Simulation summary

formula & symmetry & case & measured & functional & remark & result \\
\hline
AgCuAl2Se4 & I-42m & Se monovacancy & - & DFT-HSE06 & - & transition level ε(+2/0) measured from the VBM 0.31 eV; transition level ε(+2/0) measured down from the CBM 1.44 eV; transition level ε(0/-1) measured from the VBM 1.12 eV; transition level ε(0/-1) measured down from the CBM 0.62 eV \\
Ru2RhAl3 (10-10) & P-3m1 & t_film = 18.2 Å & - & HSE12s & - & work function φ 4.44 eV \\
tungsten ditelluride (WTe2) & Pmn21 & n-type conduction & - & HSE06+SOC & - & absolute Seebeck coefficient S(T = 900 K) at doping level N = 1e+18 cm⁻³ -41 μV K⁻¹; absolute Seebeck coefficient S(T = 900 K) at doping level N = 1e+19 cm⁻³ -44 μV K⁻¹; absolute Seebeck coefficient S(T = 900 K) at doping level N = 1e+20 cm⁻³ -74 μV K⁻¹; absolute Seebeck coefficient S(T = 900 K) at doping level N = 1e+21 cm⁻³ -68 μV K⁻¹ \\
tungsten (W) & - & - & shear modulus 150 GPa, Young's modulus 407 GPa (wire), C11 501 GPa (bcc), C12 205 GPa (single crystal, 293 K), C44 151 GPa (bcc, single crystal, 298 K), Poisson's ratio 0.281 (295 K, from ultrasonic elastic constants) & PET-OMat-S (machine-learned potential) & - & shear modulus (VRH average) 141.7 GPa; Young's modulus (Voigt–Reuss–Hill average) 366.2 GPa; elastic stiffness c11 490.4 GPa; elastic stiffness c12 194.3 GPa; elastic stiffness c44 137.7 GPa; Poisson's ratio (Hill) 0.292 \\
LuYO3 & C2 & - & - & DFT-HSE06 & - & electronic contribution to the dielectric constant 3.58; optical index n 1.89; birefringence 0.002; reflectivity below the band gap 0.095; electronic polarizability 7.95 Å³ per formula unit \\
germanium disulfide (GeS2) & P42/nmc & - & GeS2 (I-42d): volume 22.88 Å³/atom (diffraction) & r2SCAN+D3(BJ) & - & atomic volume 22.2 Å³/atom \\
Sb2Te3 & P-3m1 & - & - & HSE06+SOC & - & intrinsic electrical conductivity divided by the relaxation time at 300 K 0.024 ×10¹⁸ per Ω m s; intrinsic electrical conductivity divided by the relaxation time at 600 K 0.37 ×10¹⁸ per Ω m s; intrinsic electrical conductivity divided by the relaxation time at 900 K 1.5 ×10¹⁸ per Ω m s \\
YCu2Al5 & Immm & - & - & DFT-r2SCAN & - & CIELAB lightness L* 84; color coordinate a* -3; b* value -2; colour coordinate C* (CIELAB) 3 \\
CeMn(AsO4)2 & I-4m2 & at 300 K & - & r2SCAN+U & - & lattice thermal conductivity along the a axis 2.5 W/m·K; b-axis lattice thermal conductivity 2.5 W/m·K; κph ∥ c 2.6 W/m·K \\
Ca3SeC3 (11-20) & P-6m2 & t_film = 10.1 Å & - & DFT-HSE06 & - & calculated band gap Eg 1.21 eV \\
CsBiCuF6 & P1 & - & - & r2SCAN shifted to the HSE06 gap & - & principal refractive index at 589 nm (axis inclined 28° to c) 1.48; index of refraction at 32° to the b-axis for a wavelength of 589 nm 1.51; refractive index at 589 nm in a direction 37° from the a axis 1.52 \\
YPd2O4 & I41/a & - & - & DFT-r2SCAN & - & single-crystal elastic constant C11 245 GPa; single-crystal elastic constant C12 131 GPa; single-crystal elastic constant C13 126 GPa; single-crystal elastic constant C33 340 GPa; single-crystal elastic constant C44 68.6 GPa; single-crystal elastic constant C66 72.6 GPa \\
KLaSe2 & P63/mmc & - & - & r2SCAN+rVV10 & - & energy separation between the two highest valence bands 0.00 eV \\
Ruddlesden–Popper Sr3V2O7 & - & - & - & r2SCAN+U & - & bulk modulus B0 144 GPa \\
Ca10AlTi8TaSi10O50 & P-1 & - & - & DFT-HSE06 & - & bandgap calculated with spin–orbit coupling (SOC) 4.54 eV \\
Ag6Au5Ga & Immm & - & - & DFT-r2SCAN & - & real part of the dielectric function at 633 nm -17; imaginary part of the dielectric constant at a wavelength of 633 nm 6.8 \\
Ca6SnO8 & Fm-3m & N substitutional on O, Wyckoff 24e, x = 0.22, y = 0, z = 0 & - & r2SCAN with HSE06 band edges & - & emission bandwidth at 300 K for hole capture by a center of charge -1 0.61 eV \\
M-type lutetium tantalate & C2/c & n-type conduction & - & r2SCAN+SOC & - & absolute Seebeck coefficient S(T = 900 K) at doping level N = 1e+18 cm⁻³ -797 μV K⁻¹; absolute Seebeck coefficient S(T = 900 K) at doping level N = 1e+19 cm⁻³ -598 μV K⁻¹; absolute Seebeck coefficient S(T = 900 K) at doping level N = 1e+20 cm⁻³ -400 μV K⁻¹; absolute Seebeck coefficient S(T = 900 K) at doping level N = 1e+21 cm⁻³ -207 μV K⁻¹ \\
Am2AlH7 & C2/c & - & - & DFT-r2SCAN & - & absolute difference between majority- and minority-spin VBM energies 3.02 eV; absolute difference between majority- and minority-spin CBM energies 0.64 eV \\
Y3Pd2Au & P4/mmm & - & - & DFT-r2SCAN & - & NN Y–Pd separation 3.04 Å; NN Y–Au separation 3.09 Å \\
MnPtF6 & R-3 & - & volume 13.30 Å³/atom (diffraction) & PET-OMat-S (machine-learned potential) & - & atomic volume 14.4 Å³/atom \\
Fe3RhO & Pm-3m & - & - & DFT-r2SCAN & - & incompressibility K 142 GPa \\
RbBeScSe3 & P21/m & - & - & r2SCAN+rVV10 & - & me* 0.81 mₑ \\
La2ZnPtO6 & P21/c & - & - & DFT-r2SCAN & - & rms deviation of oxygen atoms from their equilibrium positions along one axis at 0 K 5.8 pm; rms deviation of oxygen atoms from their equilibrium positions along one axis at 300 K 8.6 pm; rms deviation of zinc atoms from their equilibrium positions along one axis at 0 K 4.0 pm; rms deviation of zinc atoms from their equilibrium positions along one axis at 300 K 7.4 pm; rms deviation of lanthanum atoms from their equilibrium positions along one axis at 0 K 3.4 pm; rms deviation of lanthanum atoms from their equilibrium positions along one axis at 300 K 7.5 pm \\
CePt4In & F-43m & - & - & DFT-r2SCAN & - & single-crystal elastic constant C11 245 GPa; single-crystal elastic constant C12 144 GPa; single-crystal elastic constant C44 81.6 GPa \\
Ca2FeCoB2 & P-4m2 & - & - & DFT-r2SCAN & the magnetic order is undecided & net magnetic moment μ 0.00 Bohr magnetons per atom \\
Ca2Ni5Ga4 & Fmmm & - & - & DFT-r2SCAN & - & intraband plasma frequency 3.42 eV; root-mean-square Fermi velocity 4.04 ×10⁵ m/s; ρ0 × λ 19.0 ×10⁻¹⁶ Ω m²; lowest plasma frequency ωp 2.33 eV; highest plasma frequency ωp in any direction 4.72 eV; figure of merit ρλ along the optimal transport axis 10.9 ×10⁻¹⁶ Ω m² \\
glassy Se-Sb (24 at.% Sb, balance Se) & - & - & - & r2SCAN+rVV10 & a learned potential made the glass & mass density 4.839 g/cm^3; mean bond length 2.554 Å; energy of formation from the elements -0.0622 eV atom⁻¹ \\
YZrF6 & Fm-3m & +1.5% strain along [110], no Poisson relaxation & - & DFT-r2SCAN & - & lowest ω_opt(Γ) (< 0 if imaginary) 62.26 cm-1 \\
TaNbP2 & Pc & O substituting for P (next to 1 Nb and 5 Ta), 1 in 16 & - & DFT-PBEsol & - & substitutional energy 0.04 eV \\
Au4Al & I4/m & - & Au4Al (cubic): density 16.38 g/cm³ (X-ray density from lattice constant) & DFT-r2SCAN & - & modulus of rigidity (G) 15.1 GPa; Young's modulus 43.6 GPa; Poisson's ratio σ 0.44; ρ 15.9 g/cm^3; incompressibility K 129 GPa; universal anisotropy index (5G_V/GR + KV/KR − 6) 13 \\
glassy SiCaON (28.5 at.% Si, 14.7 at.% Ca, 27.3 at.% O and 29.6 at.% N) & - & - & - & r2SCAN+rVV10 & a learned potential made the glass & harmonic lattice specific heat CV at 500 K 0.907 J/g·K; harmonic lattice specific heat CV at 600 K 0.960 J/g·K \\